Simulation summary

Crystal	Space group	System	experimental value	Theory	Remark	Result
Ba2ZnS3	Pnma, No. 62	-	-	r²SCAN	-	E_compound − E_competing phases -13 meV per atom
Ba8ZrTi7O24	I4mm	electrons	-	r2SCAN with spin–orbit coupling	-	thermoelectric power at 600 K and a carrier density of 1e+18 cm⁻³ -590 uV/K; thermoelectric power at 600 K and a carrier density of 1e+19 cm⁻³ -391 uV/K; thermoelectric power at 600 K and a carrier density of 1e+20 cm⁻³ -194 uV/K; thermoelectric power at 600 K and a carrier density of 1e+21 cm⁻³ -51 uV/K
NdRuAsO	P4/nmm, No. 129	-	a = 4.079 Å	PBEsol	-	lattice constant a 4.041 angstrom; cell parameter along the c axis 8.145 angstrom; density 8.397 g/cc; average nearest-neighbor distance ⟨dNN⟩ 2.358 angstrom; smallest interatomic separation 2.307 angstrom
In5AlP6	Pmm2, No. 25	in the In5AlAs6 lattice	-	HSE06	-	computed minimum vertical band gap 1.071 eV
Sm(NH2SO3)3·H2O (010)	P-1, No. 2	terminated by H over N	-	r2SCAN+rVV10	4f levels left out	cleavage energy Ecl 25.7 meV Å⁻²; occupied surface-state energy referenced to the valence band top 0.11 eV; directionally averaged tensile surface stress -0.1 N/m
CsCl-type PrCd	-	-	-	r²SCAN	-	unscreened intraband plasma energy 4.04 eV; energy of the lowest-lying plasmon 8.66 eV; −ε1/ε2 at 633 nm 0.15; solar absorptance at zero transmittance 44 %; T_lum (film thickness 10 nm) 28 %; mean imaginary dielectric constant ε₂ due to interband transitions at wavelengths of 800 to 2500 nm 27
Ba4GeP	I4_1/amd, No. 141	-	-	r²SCAN	-	plasma energy 1.98 eV; Fermi velocity vF (rms) 5.22 ×10⁵ m/s; figure of merit ρ0λ 67.5 ×10⁻¹⁶ Ω m²; lowest Drude plasma frequency 1.93 eV; ωp,max 2.01 eV; resistivity scaling figure of merit ρλ for the best axis 65.3 ×10⁻¹⁶ Ω m²
PdSi3P4	I-42m, No. 121	-	-	r²SCAN	signs depend on the cell's orientation	41 component of the linear electro-optic tensor r 0.49 pm/V; 63 component of the linear electro-optic tensor r -0.10 pm/V
ZrTiPt2Ni2Cd2	P-4m2, No. 115	periodic 1/1 multilayer	-	PBEsol	-	formation enthalpy -0.5 eV/atom
cubic Fe (110) deposited on rhombohedral KDyS2 (10-14)	-	-	-	r2SCAN+rVV10	-	shortest distance across the interface 2.37 angstrom; interfacial dipole energy 2.16 eV
Mg6Pd5In	Immm, No. 71	-	-	r²SCAN	-	unscreened intraband plasma energy 6.82 eV; minimum unscreened ħω_p over polarizations 6.44 eV; energy of the lowest-lying plasmon 13.77 eV; −ε1/ε2 at 633 nm 1.7; solar absorptance at zero transmittance 21 %; T_lum (film thickness 10 nm) 44 %
Ag3Cu3P2S8	P1, No. 1	-	-	r²SCAN	-	refractive index n for polarisation along θ = 29° from z, φ = −95° from x 2.709; refractive index n for polarisation along θ = 61° from z, φ = 96° from x 2.721; refractive index n for polarisation along θ = 85° from z, φ = 4° from x 2.789
Ba3CaPdO6	R-3c, No. 167	n-type carriers	-	HSE06 with spin–orbit coupling	The electrons are so heavy that they may hop rather than move in bands, which the calculation assumes	peak thermoelectric power factor per relaxation time at 300 K 15 ×10¹⁰ W/(m K² s); peak thermoelectric power factor per relaxation time at 600 K 16 ×10¹⁰ W/(m K² s); peak thermoelectric power factor per relaxation time at 900 K 14 ×10¹⁰ W/(m K² s)
MgS	P6_3/m, No. 176	-	MgS (Fm-3m): cohesive energy 739 kJ/mol (heats of formation); MgS (cubic, Fm-3m): density 2.68 g/cm³ (theoretical density)	r2SCAN+rVV10	-	energy above the convex hull 151 meV per atom; E_coh per atom 3.99 eV/atom; density 1.72 g/cc
La2YRh4Sn3	P-4m2	-	-	r²SCAN	-	λ_dip (reflectance) 660 nm; R at the reflectance dip 46 %
Zr5NbZn4	P4/mmm, No. 123	-	-	r²SCAN	-	volume-normalised absorption cross-section of a small spherical particle in water over 400–700 nm 13 μm²/μm³; volume-normalised absorption cross-section of a small spherical particle in water over 700–1350 nm 5.5 μm²/μm³
Ni7Cu4Zn	P-1	-	-	r²SCAN	-	G-modulus 75.7 GPa; Young's modulus 200 GPa; Poisson ratio (ν) 0.32; density 9.24 g/cc; bulk modulus 189 GPa; universal anisotropy 1.5
BaMg4Au4	P42/nmc	-	-	r²SCAN	-	volume-normalised absorption cross-section of a small spherical particle in water over 400–700 nm 26 μm²/μm³; volume-normalised absorption cross-section of a small spherical particle in water over 700–1350 nm 4.1 μm²/μm³
Mo3FePtN	P2_13, No. 198	-	-	r²SCAN	-	average partial charge on molybdenum by Bader partitioning 0.86 e; average partial charge on iron by Bader partitioning 0.32 e; average partial charge on platinum by Bader partitioning -1.37 e; average partial charge on nitrogen by Bader partitioning -1.53 e
Sc6Ge2Te3Se	C2/m, No. 12	-	-	r²SCAN	-	density of states at the Fermi energy 0.40 per eV per atom
NiPd3Zn4	I4/mmm	-	-	r²SCAN	-	EFG Vzz (Zn) 0.67 ×10²¹ V/m²; η of the EFG at Zn 0.57; absolute value of the nuclear quadrupole coupling constant of zinc 1.97 MHz; highest Zn NQR frequency 0.559 MHz
YBiFe2O6	R3	-	-	r2SCAN+U	-	m* of holes parallel to the (001) plane 1.8 m_0; c-axis hole mass mh,c 2.7 m_0
Li2V(CO3)(PO4)	P2_1, No. 4	-	-	r2SCAN+U	-	m*_DOS (electrons) 17 m_0; effective density of states at the conduction band edge at 300 K 1.8e+21 cm⁻³; energy separation to the next conduction band of the same spin 0.00 eV; absolute energy difference between the majority- and minority-spin conduction band edges 1.22 eV; effective hole mass 10 m_0; DOS effective mass m*_DOS (holes) 7.9 m_0
Sc4Nb5C4N5	P-3m1	-	-	isotropic Eliashberg theory in PBEsol	-	isotropic Migdal–Eliashberg critical temperature 9.4 K
Tl2O	R-3m, No. 166	start: r²SCAN	-	GW (G0W0@r2SCAN)	-	computed band gap Eg 1.2 eV
1L PbI2 supported on TaS2	-	-	-	r2SCAN+rVV10	-	work of separation without relaxation 0.205 J m⁻²; interfacial spacing 3.48 angstrom; work function Φ of the contact 6.11 eV; shift of the vacuum level caused by the 2D overlayer -0.183 eV
Zr3Ni3As4	I-43d, No. 220	-	-	HSE06	-	computed lowest direct bandgap 1.26 eV; computed fundamental gap including spin–orbit effects 1.08 eV
BaGdAuS3	Cmcm, No. 63	-	-	r²SCAN	-	splitting between the top valence band and the next same-spin band 0.05 eV
SiMgBCaON glass (22.3 at.% Si, 11.1 at.% Mg, 4.1 at.% B, 3.7 at.% Ca, 45.3 at.% O and 13.5 at.% N)	-	-	-	r2SCAN+rVV10	a learned potential made the glass	vL 6.84 km s⁻¹; shear wave speed 3.81 km s⁻¹
Ca2Cu4GeSb3	P-4m2, No. 115	Mössbauer hyperfine parameters of 121Sb	-	r²SCAN	-	mean isomer shift δ with respect to InSb 1.38 mm/s
Li3PaPu2Te6	C2/m	-	-	r2SCAN+rVV10	-	N(EF) including spin-orbit coupling 0.78 per eV per atom
EuAg2SiS4	I222, No. 23	-	-	r²SCAN	-	splitting between the top valence band and the next same-spin band 0.00 eV; energy spacing ΔE between the α- and β-spin valence-band tops 0.34 eV